bixbyite-type iron sesquioxide / HSE06 / magnetic moment 2.00 μB per atom; vs observed: Fe2O3 (γ): saturation moment per atom = 0.46 μB (0 K)
NbMn8Co3 (P3m1) / vdW-DF-C09 / magnetic moment 0.28 μB per atom
orthorhombic C1 Mn2 (Pnnm) / r²SCAN / magnetic moment 1.77 μB per atom
orthorhombic Al1 Ni2 Pt3 (Cmmm) / r²SCAN / magnetic moment 0.36 μB per atom
tetragonal S1 Zr2 (P4/nmm) / r2SCAN+rVV10 (remark: the magnetic order is undecided) / magnetic moment 0.00 μB per atom
tetragonal B1 Co2 Zn2 (P4/mbm) / r²SCAN / magnetic moment 0.00 μB per atom
trigonal F6 Mg1 Ni2 (P-31m) / r2SCAN+U (remark: the magnetic order is undecided) / magnetic moment 0.00 μB per atom
Heusler-type trimanganese silicide / AM05 (remark: in its own antiferromagnetic order) / magnetic moment 0.00 μB per atom
Sc6GeS5 (C2/m) / r²SCAN / magnetic moment 0.00 μB per atom
monoclinic N3 O10 Rb1 Ti1 (P2_1/c) / r2SCAN+rVV10 / magnetic moment 0.00 μB per atom
cubic Co1 Ge1 Mn1 Ru1 (F-43m) / r²SCAN / magnetic moment 0.00 μB per atom; vs observed: Co1 Ge1 Mn1 Ru1 (alloy, Fm-3m): saturation moment per atom = 1.025 μB (5 K, VSM magnetisation isotherm up to 40 kOe)
Al2SbP (R3m) / r2SCAN+rVV10 / magnetic moment 0.00 μB per atom
orthorhombic Pt6 Ta1 V1 (Cmmm), (001)-plane biaxial strain: +0.8% / r²SCAN / magnetic moment 0.16 μB per atom
cubic Ge14 Ir6 Ni1 (Im-3m) / r²SCAN / magnetic moment 0.00 μB per atom
trigonal Cr2 Nb1 Te6 (P-31m) / HSE06 (remark: not the ground state) / magnetic moment 0.66 μB per atom
Co2GeS4 (Fd-3m) / r²SCAN / magnetic moment 0.27 μB per atom
VNi3 (P63/mmc), on the lattice of VCu3 / r²SCAN / magnetic moment 0.00 μB per atom
trigonal Cd1 F6 Ni1 Rh1 (P-31c) / r2SCAN+U / magnetic moment 0.11 μB per atom
orthorhombic O4 Sc1 Sr1 Y1 (Pnma) / r²SCAN / magnetic moment 0.00 μB per atom
rhombohedral Co2 Mn1 O6 W1 (R3) / r2SCAN+U / magnetic moment 0.00 μB per atom
trigonal Cu1 Li14 Mn1 O9 (P3), +3% biaxial strain in (0001), no Poisson relaxation / PBEsol / magnetic moment 0.16 μB per atom
CrTe2 (C2/m) / r2SCAN+rVV10 / magnetic moment 0.00 μB per atom; vs observed: CrTe2 (P-3m1): saturation moment per atom = 0.7 μB (magnetisation)
triclinic Li4 Ni3 O16 Sn2 Ti3 (P1) / r2SCAN+U / magnetic moment 0.14 μB per atom
trigonal Bi1 Ge1 Te3 Tl1 (P-3m1) / r2SCAN+rVV10 / magnetic moment 0.00 μB per atom
CoGa3 (P42/mnm) / revTPSS / magnetic moment 0.00 μB per atom
rhombohedral Sc7 Si3 (R-3) / r²SCAN (remark: the magnetic order is undecided) / magnetic moment 0.16 μB per atom
orthorhombic Pu1 Ru1 Si1 (Pnma) / r²SCAN / magnetic moment 0.00 μB per atom
LaNiO2 (P4/mmm), +2.4% uniaxial strain along [001] / LDA / magnetic moment 0.03 μB per atom
Li6AlCl9 (P-31m) / r2SCAN+rVV10 / magnetic moment 0.00 μB per atom
AsNi2GaO6 (R3) / PBEsol / magnetic moment 0.00 μB per atom
orthorhombic Ag5 Cr1 (Cmmm) / TM / magnetic moment 0.72 μB per atom
trigonal Al1 Cu2 Fe1 O4 (P-3m1) / r²SCAN (remark: doubtful: the run may have ended in a false, metastable or unconverged electronic or spin state) / magnetic moment 0.33 μB per atom